1. CsPbSb in P63mc: r2SCAN (remark: without LO-TO splitting) highest optical phonon frequency at Γ 141 cm⁻¹
2. TaNiSi in F-43m, at 5 GPa: r2SCAN (remark: without LO-TO splitting) highest optical phonon frequency at Γ 321 cm⁻¹
3. ScPbIO6 in P312: HSE06 (remark: without LO-TO splitting) highest optical phonon frequency at Γ 718 cm⁻¹
4. calcite-type CrBO3: r²SCAN+U (remark: without LO-TO splitting) highest optical phonon frequency at Γ 1263 cm⁻¹
5. Pb3Zr2TiO9 in P3m1: r2SCAN (remark: without LO-TO splitting) highest optical phonon frequency at Γ 793 cm⁻¹
6. GaB2NSb2 in P3m1: PBEsol (remark: without LO-TO splitting) highest optical phonon frequency at Γ 880 cm⁻¹
7. ZnCoTi(PO4)3 in R3c: r²SCAN+U (remark: without LO-TO splitting) highest optical phonon frequency at Γ 1204 cm⁻¹
8. Hg4SSeTe2 in Amm2: PBEsol (remark: without LO-TO splitting) highest optical phonon frequency at Γ 224 cm⁻¹
9. monoclinic Cu2GeS3 in Cc, [001] axis strained uniaxially by +1.6%: r2SCAN (remark: without LO-TO splitting) highest optical phonon frequency at Γ 395 cm⁻¹
10. Hf2RuPdSb2 in I-42d: r2SCAN (remark: without LO-TO splitting) highest optical phonon frequency at Γ 217 cm⁻¹
11. NiCu3 in Pm-3m: LDA (remark: without LO-TO splitting) highest optical phonon frequency at Γ 283 cm⁻¹
12. ZnPtTeO6 in P4_2nm: r2SCAN (remark: without LO-TO splitting) highest optical phonon frequency at Γ 772 cm⁻¹
13. Nb8Mn in I4/mmm: SevenNet-0 (machine-learned potential) (remark: without LO-TO splitting) highest optical phonon frequency at Γ 202 cm⁻¹
14. lacunar spinel GaTa4Se8: r2SCAN (remark: has imaginary modes; without LO-TO splitting) highest optical phonon frequency at Γ 278 cm⁻¹
15. YRh in P6_3/mmc: LDA (remark: without LO-TO splitting) highest optical phonon frequency at Γ 197 cm⁻¹
16. C12H10MnN4O10 in C2/c: r²SCAN+rVV10 (remark: without LO-TO splitting) highest optical phonon frequency at Γ 3194 cm⁻¹
17. ScRhGaAl4 in P4/mmm: PBEsol (remark: without LO-TO splitting) highest optical phonon frequency at Γ 365 cm⁻¹
18. PbCd2Se3 in Imm2: PBEsol (remark: without LO-TO splitting) highest optical phonon frequency at Γ 180 cm⁻¹
19. Cu4ZrS4 in I-42m: r2SCAN (remark: without LO-TO splitting) highest optical phonon frequency at Γ 426 cm⁻¹
20. NaAg4Cl5 in I4/mmm, [001] axis strained uniaxially by -0.75%: GFN1-xTB (tight binding) (remark: without LO-TO splitting) highest optical phonon frequency at Γ 236 cm⁻¹
21. Mg2BrI3 in Pm, [010] axis strained uniaxially by -3%: HSE06+D3 (remark: without LO-TO splitting) highest optical phonon frequency at Γ 283 cm⁻¹
22. PtO2 in Pa-3: r2SCAN (remark: has imaginary modes; without LO-TO splitting) highest optical phonon frequency at Γ 703 cm⁻¹; vs measured: PtO2 (α, P-3m1): highest zone-centre phonon 560 cm⁻¹ (Eg, highest of Raman-active modes only, Raman scattering)
23. LaOSe in Cmce: r2SCAN (remark: without LO-TO splitting) highest optical phonon frequency at Γ 478 cm⁻¹
24. CrGeTe3 in R-3: r²SCAN+rVV10 (remark: without LO-TO splitting) highest optical phonon frequency at Γ 294 cm⁻¹; vs measured: highest zone-centre phonon 297.7 cm⁻¹ (single crystal, high-resolution Raman)
25. Ga4NPAs2 in Amm2: PBEsol (remark: without LO-TO splitting) highest optical phonon frequency at Γ 478 cm⁻¹
26. TiPd2 in I4/mmm, +3% strain along the [100] axis, no transverse cell relaxation: vdW-DF2 (remark: without LO-TO splitting) highest optical phonon frequency at Γ 182 cm⁻¹
27. BaRe2O8·H2O in P-1: r²SCANh (remark: without LO-TO splitting) highest optical phonon frequency at Γ 3700 cm⁻¹
28. InGa3As2SbP in Pm: r2SCAN (remark: without LO-TO splitting) highest optical phonon frequency at Γ 323 cm⁻¹
29. Co2NiSi3P6 in C2, (010) plane strained biaxially by +2.4%, remaining dimensions unchanged: PBEsol (remark: without LO-TO splitting) highest optical phonon frequency at Γ 490 cm⁻¹
30. HgGeSe in P2_1/m: r²SCAN+rVV10 (remark: without LO-TO splitting) highest optical phonon frequency at Γ 174 cm⁻¹
31. BeZn2STe2 in P63mc, -1.5% biaxial strain in the (11-20) plane: PBEsol (remark: without LO-TO splitting) highest optical phonon frequency at Γ 592 cm⁻¹
32. Ag2CdGeSe3Te in Cm: r2SCAN (remark: without LO-TO splitting) highest optical phonon frequency at Γ 260 cm⁻¹